First-principles data

compound & symmetry & system & expt. & theory & remark & result \\
\hline
As3 In5 Se3 & Pmm2, #25 & - & - & r2SCAN+rVV10 & - & volume 29.0 Å³/atom \\
Sc1 Se2 & C2/m, #12 & As$_{Se}$, Wyckoff position 4i (0.46, 0, 0.79) & - & r2SCAN with HSE06 band edges & - & unpaired electrons (charge +1) 0.00; unpaired electrons (charge 0) 1; unpaired electrons (charge -1) 0.00 \\
B2 Ca1 O8 Si2 & P$\bar{1}$, #2 & - & - & r2SCAN & - & electron mass (at 12° from [11−1]) 0.71 m_e; electron mass (at 25° from [111]) 1.1 m_e; electron mass (at 19° from [1−10]) 1.3 m_e \\
La1 Mn1 N1 P1 & P4/nmm, #129 & - & - & LDA & doubtful & shear modulus (Hill average) 94.19 GPa; Young's modulus (Hill average) 241.7 GPa; elastic constant C11 299.1 GPa; elastic constant C12 126.2 GPa; elastic constant C13 121.0 GPa; elastic constant C33 339.6 GPa \\
Ir1 Y3 & Cmcm, #63 & - & - & r2SCAN & - & net spin moment (with spin-orbit coupling) 0.39 μB per formula unit \\
C$_{7}$H$_{6}$CuN$_{5}$ & P2$_{1}$, #4 & - & volume = 10.72 Å³/atom (296 K, diffraction) & r2SCAN+rVV10 & - & volume 10.1 Å³/atom \\
Pd1 Sr1 Tl2 & Cmcm, #63 & - & - & r2SCAN & - & width of hyperbolic range 0.00 eV; mean interband ε2 from 800 to 2500 nm 35 \\
F4 Ga1 H7 N2 & C2/m, #12 & free carriers (electrons) & - & r2SCAN + spin-orbit coupling & - & highest power factor over relaxation time (300 K) 3.0 ×10¹⁰ W/(m K² s); highest power factor over relaxation time (600 K) 8.3 ×10¹⁰ W/(m K² s); highest power factor over relaxation time (900 K) 15 ×10¹⁰ W/(m K² s) \\
Li5H4F & R-3m & - & - & r2SCAN & - & electron mass (in the ab plane) 0.45 m_e; electron mass (along c) 0.63 m_e \\
Ni1 Pt2 & Immm, #71 & - & - & r2SCAN & - & density 17.8 g/cm³ \\
WCrMn & Imma & - & - & r2SCAN & With all its spins parallel, the crystal lies 4.6 meV per spin above this order in r2SCAN, which is far less than in the model. So its spins don't follow the model, and none of these values can be relied on & mean spins within spheres (Cr) 0.58 μB; mean spins within spheres (Mn) 2.04 μB \\
Ba1 S3 Te1 & Pnma, #62 & Ba$_{i}$, at the allowed chemical potentials that minimize its formation energy & - & r2SCAN+rVV10 with HSE06 band edges & further charges may be stable & formation energy with Fermi level at valence band top (charge +2) 0.96 eV; formation energy with Fermi level at valence band top (charge +1) 2.68 eV; formation energy with Fermi level at valence band top (charge 0) 3.94 eV \\
Al1 Ga1 Ti1 Zn1 & Pmmm, #47 & - & - & HSE06 & - & density of states within about 0.2 eV of the Fermi level 0.231 states/eV per atom; mean Fermi velocity 8.112 10⁵ m/s; shear modulus (Hill average) 82.42 GPa; Young's modulus (Hill average) 199.6 GPa; Poisson's ratio (Hill average) 0.211; longitudinal speed of sound in a polycrystal 6.229 km/s \\
Pt(001) deposited on Sc$_{2}$O$_{3}$(110) (bixbyite type) & - & - & - & r2SCAN+rVV10 & - & spacing 2.08 Å \\
Pd5GaSb & P4/mmm & - & - & r2SCAN & - & states at the Fermi level per eV per atom of its element (Pd 4d) 0.087; states at the Fermi level per eV per atom of its element (Ga 4s) 0.028; states at the Fermi level per eV per atom of its element (Ga 4p) 0.18; states at the Fermi level per eV per atom of its element (Sb 5s) 0.020; states at the Fermi level per eV per atom of its element (Sb 5p) 0.26 \\
Ba2 K2 Np1 O6 & C2/m, #12 & - & - & r2SCAN+U & - & field gradient Vzz (K) -3.89 ×10²¹ V/m²; field gradient's asymmetry (K) 0.14; quadrupole coupling size (K) 5.67 MHz; highest NQR line (K) 2.85 MHz; field gradient Vzz (Ba) 17.0 ×10²¹ V/m²; field gradient's asymmetry (Ba) 0.47 \\
α-SrSiO3 & C2/c & In substituting for Si (site 1 of 2), 1 in 6 & - & HISS & - & theoretical widest gap near the Fermi level 4.908 eV; net spin moment of the cell 1 μB; largest spin moment on one atom 0.353 μB \\
As1 Pt4 Si2 Sr2 & I$\bar{4}$m2, #119 & - & - & r2SCAN & - & interband ε2 (3 eV) 8.0; interband ε2 (5 eV) 6.4 \\
Mg3SnSe4 & P4/mmm & - & - & r2SCAN & - & lowest optical phonon at the zone centre (negative if imaginary) 52.38 cm⁻¹ \\
Tl2ScGaI6 & R3 & - & - & r2SCAN+rVV10 & - & field gradient Vzz (Sc) 0.159 ×10²¹ V/m²; field gradient's asymmetry (Sc) 0.00; quadrupole coupling size (Sc) 0.844 MHz; highest NQR line (Sc) 0.181 MHz; field gradient Vzz (Ga) 0.60 ×10²¹ V/m²; field gradient's asymmetry (Ga) 0.00 \\
double perovskite LiLa$_{2}$TaO$_{6}$ & - & T = 300 K & - & r2SCAN & - & frequency below which heat is carried (50%) 48 cm-1; frequency below which heat is carried (90%) 239 cm-1 \\
Co5AgCu & I4mm & - & - & PET-OMat-S (machine-learned potential) & without LO-TO splitting & highest zone-center phonon frequency 258 cm-1 \\
Sr12MgZn5 & Immm & - & - & r2SCAN & - & resistivity times mean free path along worst axis 47.7 ×10⁻¹⁶ Ω m²; spin polarisation of current 9 % \\
PaBr$_{5}$ (protactinium pentabromide) & P2$_{1}$/c, #14 & - & - & r2SCAN+rVV10 & - & field gradient Vzz (Pa) -18.8 ×10²¹ V/m²; field gradient's asymmetry (Pa) 0.27 \\